CdBiO2I (Amm2, #38) by HSE06 -> theoretical bandgap energy 2.58 eV [measured: CdBiO2I (alloy, I4/mmm): band gap 2.52 eV (nanostructure, optical absorption edge)]
CoFe (Cmmm), (010) surface, 8.0 Å film by PBEsol (remark: doubtful) -> N(E) within ~0.2 eV of EF 0.903 states/eV per atom
hBN with C on B(1,0) B(1,1) N(0,0) N(1,-1) and O on N(-1,-1) and Be on B(-1,-1) at (−1, −1)% strain by HSE06 -> ZPL 3.375 eV, HR parameter S 1.32, Δμ 7.18 D, E_triplet − EGS 2.82 eV
double perovskite InNaCs2F6 by HSE06 -> theoretical minimum direct band gap 7.87 eV
WNiRbCl6 (Pmma, #51) by r2SCAN+U+rVV10 -> theoretical bandgap energy 2.73 eV
alpha-quartz SiO2 (P3221) by SCAN -> theoretical direct gap Eg,dir 6.832 eV [measured: SiO2 (P42/mnm): optical gap 8.75 eV (single crystal, 290 K, optical absorption threshold)]
tetragonal BaO2 (I4/mmm), at 10 GPa by WC -> hole eff. mass (directional harmonic avg.) 2.572 m₀
wurtzite cadmium telluride by Stillinger-Weber (force field) -> energy relative to zinc blende 0.00 meV atom⁻¹
NiCsO3 (P63/mmc, #194) by r2SCAN+U -> total magnetic moment per atom 0.20 μB/atom
Fe2AgNaSe4 (Cm, #8) by r2SCAN+rVV10 -> density 4.57 g/cc, E_coh per atom 3.54 eV per atom
SiSeS (I212121, #24) by PBE -> density 3.045 g/cc, average nearest-neighbour interatomic distance 2.209 Å, unit-cell parameter a 5.693 Å, b lattice parameter 5.934 Å, unit cell dimension c 8.983 Å, mean interatomic distance between sulfur and its 2 nearest neighbouring atoms 2.162 Å [measured: SiSeS (phase not stated): density 2.63 g/cm³ (orthorhombic, shock-synthesised)]
ScOs4B4 (F-43m), no spin by PBE -> volume per atom 12.1 Å3/atom
InBiCs2Br6 (I4/m, #87) by r2SCAN -> volume per atom 40.9 Å3/atom
Sr2ZnO2I2 (P-3m1) by r2SCAN+rVV10 -> bulk modulus K 23 GPa
α-titanium by PBE -> N(E) within ~0.2 eV of EF 1.084 states/eV per atom, mean Fermi velocity ⟨vF⟩ 2.580 10⁵ m/s
BeNiCe (P-62m, #189) by r2SCAN -> r2SCAN resistivity of a square wire of width 8 nm at 300 K 54.5 micro-ohm cm
delafossite CuCoO2 (R-3m) by r2SCAN -> pressure derivative of the highest zone-centre vibrational frequency 4.34 cm⁻¹ per GPa, mode Grüneisen parameter γi for the highest zone-centre optical mode 1.18, pressure-induced shift rate of the highest-frequency Raman peak 4.15 cm⁻¹ per GPa, smallest zone-centre mode Grüneisen parameter γi (ω > 50 cm⁻¹) -0.35, bulk modulus from hydrostatic compression 195 GPa, highest zone-centre vibrational wavenumber excluding the longitudinal-optical (LO) shift 721 cm-1
Ra2SrCl6 (Immm) by r2SCAN+rVV10 (remark: without LO-TO splitting) -> top zone-centre optical mode 192 cm-1
Ti3GaB2 (P2/m) by PBE -> formation energy per atom -0.67 eV per atom
YInScN3 (P3m1, #156) by PBEsol -> εs 45.4
B2 AlIr (Pm-3m, #221) by PBE -> volume per atom 13.7 Å3/atom
RbGeH3 (R3m) by r2SCAN -> longitudinal sound velocity along the fastest direction 3.23 km/s, minimum sound velocity over all directions 0.35 km/s
Al2BP3 (P3m1, #156), (0001) biaxial strain, ε = -1.6% by PET-OMat-S (machine-learned potential) -> average lattice thermal conductivity at 300 K 35.73 W/m-K, κ_lat ⊥ c at 300 K 36.08 W/m-K, lattice contribution to the c-axis thermal conductivity at 300 K 35.03 W/m-K, average lattice thermal conductivity of the isotopically pure crystal at 300 K 35.89 W/m-K
UHg2O4 (C2/m, #12) by HSE06 -> theoretical minimum direct band gap 2.03 eV